NbTi5C2N2 (C2) by MACE-MPA-0 (machine-learned potential) => K_0 221 GPa
Pt (platinum), +2.4% biaxial strain parallel to (001) by DFT (PBEsol) => calculated E_g 0.0 eV [expt.: unstrained Pt (Fm-3m): band gap 0 eV (a metal, no gap)]